MoPt2-type VPt2 was studied in optB86b-vdW, where its formation energy equals -0.6 eV per atom. When it is measured, the formation enthalpy is -111.6 kJ/mol (direct synthesis calorimetry at 1473 K).

TbNb6Sn6 (P6/mmm) was studied in DFT (r2SCAN), where its formation energy equals -0.4 eV per atom.

Mo6AgC (Cm) was studied in DFT (r2SCAN), where its formation energy equals 0.0 eV per atom.

Within DFT (r2SCAN), SrCoSi3 (I4mm) is found to have a formation energy of -0.4 eV per atom.

Within RPA@PBEsol, VPt (Pm-3m) (remark: doubtful: it includes the strain energy of another functional's geometry) is found to have a formation energy of -0.3 eV per atom.

InAl2GaN2Sb2 (Pm) was studied in MS0, where its formation energy equals -0.2 eV per atom.

Rh4Pt4Sn (I4/mmm) was studied in DFT (r2SCAN), where its formation energy equals -0.1 eV per atom.

Within r2SCAN+rVV10, Rb2KCl3 (Immm) is found to have a formation energy of -2.3 eV per atom.

Within DFT (r2SCAN), Tl2SeCl2F4 (I4/mmm) is found to have a formation energy of -1.5 eV per atom.

Within DFT (r2SCAN), TiMnRuIr (F-43m) is found to have a formation energy of -0.6 eV per atom.

CoP2 (Pbca) was studied in DFT (r2SCAN), where its formation energy equals -0.5 eV per atom.

TmHg (Pm-3m) was studied in DFT (r2SCAN), where its formation energy equals -0.6 eV per atom.

Pb2MgBr6 (C2/m) was studied in r2SCAN+rVV10, where its formation energy equals -1.2 eV per atom.

La2ZnIn8 (P4/mmm) was studied in DFT (r2SCAN), where its formation energy equals -0.4 eV per atom.

Within AM05, Na2InScSeS3 (Pm) is found to have a formation energy of -1.3 eV per atom.

Within DFT (r2SCAN), Cu2GeTe3 (Cm) is found to have a formation energy of -0.1 eV per atom. Measurements on Cu2GeTe3 (phase not stated) find a formation enthalpy of -92 kJ/mol (298 K, EMF).